First-principles data

Task: estimate the r²SCAN with HSE06 band edges result for a N-on-O substitution in Ag1 Bi3 O10 P2 (space group P1) (1a position, fractional coordinates 0.21, 0.51, 0.73, equilibrated with the crystal's decomposition phases) (remark: further charges may be stable).
Answer: formation energy with Fermi level at valence band top (charge 0) 4.69 eV and formation energy with Fermi level at valence band top (charge -1) 5.91 eV

Task: estimate the r²SCAN+rVV10 result for single-layer MoSSe (S side down)/Tl (0001).
Answer: unrelaxed work of separation 0.515 J/m², spacing 3.04 Å, work function of the contact 3.58 eV and change of vacuum level on adding the sheet 0.310 eV

Task: estimate the r2SCAN result for Fe4 Ru1 Ti5 (space group P4/mmm) (under uniaxial strain of +1.6% in the [110] direction).
Answer: volume 13.2 Å³/atom

Task: estimate the r²SCANh result for K2 O7 W2 (space group P2_1/c).
Answer: calculated band gap 3.70 eV

Q: What does rVV10 give for Mo3 S6 Te2 Ti1 (space group P3m1)?
A: The lowest optical phonon at the zone centre (negative if imaginary) is 14.34 cm⁻¹.

Task: estimate the r2SCAN result for Eu1 O6 Ru1 Sr2 (space group P2_1/c).
Answer: quadrupole coupling size (Ru) 11.8 MHz and highest NQR line (Ru) 3.48 MHz

Q: What does r²SCAN+rVV10 give for Lu2 S4 Zn1 (space group P3m1)?
A: The density is 5.80 g/cm³, the energy above competing phases is 23 meV/atom and the cohesive energy is 5.23 eV/atom.

Task: estimate the r2SCAN result for HgAuS (space group C2/m).
Answer: net moment 0.00 μB/atom

Task: estimate the r2SCAN result for the (10-10) surface of Pd2Si (space group P-62m) (ending in Pd over Si).
Answer: outer atoms move out from slab middle (Pd) -0.19 Å

Q: What does r²SCAN+rVV10 give for C13H14CoN2O8S2 (space group P-1)?
A: The volume is 10.2 Å³/atom.

When CdSe (P63mc) is measured, the volume is 28.05 Å³/atom (diffraction).
Q: What does revM06 give for zinc-blende CdSe (space group F-43m)?
A: The volume is 28.9 Å³/atom.

Task: estimate the r2SCAN result for H1 O1 Th1 (space group F-43m) (remark: the magnetic order is undecided).
Answer: largest atomic moment 0.10 μB, magnetisation 0.14 T and size of the spin polarisation at Fermi level 23 %